Reported measurements

| formula | cell volume V, experimental |
|---|---|
| Ce3TiSb5 (P63/mcm, Z = 2, 295 K, diffraction) | 479.7 Å³, or 26.65 Å³ per atom |
| Cu2Te2Cl2O5 (P-4, Z = 2, diffraction) | 367.1 Å³, or 16.68 Å³ per atom |
| Yb2RuH6 (H6RuSr2 type, Fm-3m, Z = 4, X-ray diffraction) | 380.8 Å³, or 10.58 Å³ per atom |
| SrGe3Pt (I4mm, 10 atoms per cell, X-ray powder diffraction) | 204 Å³, or 20.40 Å³ per atom |
| CaAl2 (Fd-3m, Z = 8, diffraction) | 515.8 Å³, or 21.49 Å³ per atom |
| TiO2 (P42/mnm, 6 atoms per cell, diffraction) | 62.45 Å³, or 10.41 Å³ per atom |
| InTm3C (cubic antiperovskite, Pm-3m, Z = 1) | 110.9 Å³, or 22.19 Å³ per atom |
| Ni2InSbO6 (trigonal corundum-related Ni3TeO6 type, R3, hexagonal axes, 30 atoms per cell, 295 K, hexagonal setting, X-ray powder diffraction) | 330.4 Å³, or 11.01 Å³ per atom |
| SrS (Fm-3m, Z = 4, diffraction) | 217.1 Å³, or 27.14 Å³ per atom |
| Co3AgP3H2O12 (C2/c, 84 atoms per cell, 293 K, diffraction) | 878.9 Å³, or 10.46 Å³ per atom |
| B (P42/nnm, 48 atoms per cell, 297 K, diffraction) | 389.9 Å³, or 8.12 Å³ per atom |
| MgTe (wurtzite, P63mc, Z = 2, 298 K) | 131.9 Å³, or 32.98 Å³ per atom |
| InAs (F-43m, Z = 4, 300 K) | 222.5 Å³, or 27.82 Å³ per atom |
| ThC (B1 (NaCl), Fm-3m, 8 atoms per cell) | 152.4 Å³, or 19.06 Å³ per atom |
| PtS (cooperite, P42/mmc, Z = 2) | 73.69 Å³, or 18.42 Å³ per atom |
| UTeO5 (Pbcm, 28 atoms per cell, diffraction) | 428.4 Å³, or 15.30 Å³ per atom |
| Ca3Si4 (hexagonal, P63/m, Z = 6, 300 K) | 941.7 Å³, or 22.42 Å³ per atom |
| MnPH6NO5 (Pmn21, Z = 2, 21 K, diffraction) | 245.9 Å³, or 8.78 Å³ per atom |
| MnBi12O20 (I23, Z = 2, 293 K, diffraction) | 1071 Å³, or 16.22 Å³ per atom |
| BaCoO2 (P3121, 12 atoms per cell, diffraction) | 199.5 Å³, or 16.62 Å³ per atom |
| Cu3TePbO7 (Pnma, Z = 4, diffraction) | 587.2 Å³, or 12.23 Å³ per atom |
| C4H5N2Se (C2/c, Z = 8, 293 K, diffraction) | 1077 Å³, or 11.21 Å³ per atom |
| PrAuPb (CaIn2 type, P63/mmc, Z = 2, X-ray powder diffraction) | 152.3 Å³, or 25.38 Å³ per atom |
| TmMg (Pm-3m, Z = 1, diffraction) | 52.48 Å³, or 26.24 Å³ per atom |
| YOF (tetragonal, P4/nmm, Z = 2, single crystal) | 83.03 Å³, or 13.84 Å³ per atom |
| ZrCo2Sn (Fm-3m, Z = 4, polycrystal, powder XRD) | 243.6 Å³, or 15.23 Å³ per atom |
| Co2MnSn (Fm-3m, Z = 4, powder XRD) | 216.3 Å³, or 13.52 Å³ per atom |
| Mo (bcc, Im-3m, 2 atoms per cell, 298 K) | 31.16 Å³, or 15.58 Å³ per atom |
| CaMgSn (Pnma, Z = 4, diffraction) | 320.1 Å³, or 26.68 Å³ per atom |
| C11H8Br2 (P-1, Z = 2, 93 K, diffraction) | 482.9 Å³, or 11.50 Å³ per atom |
| Gd2Co17 (R-3m, hexagonal axes, 57 atoms per cell, diffraction) | 741.3 Å³, or 13.01 Å³ per atom |
| CaCu5 (CaCu5 type, P6/mmm, 6 atoms per cell, at 83.1 at.% Cu) | 91.75 Å³, or 15.29 Å³ per atom |